| crystal | space group | system | theory | remark | calculated band gap [eV] | measured |
|---|---|---|---|---|---|---|
| tetragonal lithium copper silicide (Li₄CuSi) | No. 123 | - | HISS | - | 0.00 | - |
| cubic Cu₄MnCl₆F | No. 216 | - | HSE06 | - | 0.00 | - |
| triclinic lead mercury chloride (PbHg₂Cl₆) | No. 2 | - | HSE06 | - | 3.57 | - |
| MgB2N2 | R-3m | - | GW (G0W0 from r2SCAN) | - | 3.70 | - |
| monoclinic ordered Sc₂Se₂.₅S₀.₅ | No. 6 | - | PBEsol | - | 0.80 | - |
| monoclinic lanthanum sulfide (La₂S₃) | No. 11 | - | GW (G0W0 from r2SCAN) | - | 1.88 | La2S3 (phase not stated): band gap 2.7 eV |
| orthorhombic Sn₈Ge₇IrF₄₈ | No. 69 | - | r2SCAN0 | - | 3.38 | - |
| monoclinic AuAsO₄ | No. 15 | - | HSE06 | - | 3.69 | - |
| monoclinic Hf₂Pt₃SSe₉ | No. 8 | - | HSE06+D3 | - | 1.07 | - |
| orthorhombic Cu₃AsS₄ | No. 25 | - | r2SCAN+D4 | - | 0.00 | Cu3AsS4 (Pmn21): band gap 1.24 eV |
| rhombohedral rubidium terbium bismuth sulfide (Rb₄Tb₃BiS₈) | No. 166 | - | HSE06 | 4f levels left out | 3.12 | - |
| trigonal CdGa₂GeO₆ | No. 164 | - | HSE06+D3(BJ) | - | 0.80 | - |
| rhombohedral indium vanadium oxide (InVO₂) | No. 166 | - | PBEsol+DMFT | - | 0.00 | - |
| orthorhombic tungsten cobalt boride (WCoB) | No. 62 | - | r2SCAN | - | 0.00 | - |
| InB7P6As2 | P3m1 | - | rMS-RPBEl | - | 0.00 | - |
| rhombohedral palladium indium tin oxide (PdIn₂SnO₆) | No. 146 | - | HSE06 | - | 0.00 | - |
| cubic SrCl₂ | - | under biaxial strain of +1.2% in the (111) plane | GW (G0W0 from LDA) | - | 7.55 | unstrained SrCl2 (Fm-3m): band gap 7.5 eV |
| AgCu2MnSe4 | Aem2 | - | HSE06 | - | 0.00 | - |
| monoclinic KHI₂ | No. 11 | - | r2SCANh | - | 4.52 | - |
| orthorhombic ordered ZnI₂.₅Cl₀.₅ | No. 51 | - | r2SCANh | - | 2.07 | - |
| orthorhombic copper tin antimonide (Cu₁₂Sn₃Sb) | No. 42 | at the lattice parameters of Ag₁₂Sn₃Sb | r2SCAN | - | 0.00 | - |
| rhombohedral strontium gold arsenide (Sr₂AuAs) | No. 166 | - | r2SCAN+rVV10 | - | 0.37 | - |
| orthorhombic lanthanum cobalt tin nitride (LaCo₂SnN) | No. 63 | - | HSE06 | - | 0.00 | - |
| BeMg3Se2Te2 | Pmm2 | - | HSE06 | - | 2.88 | - |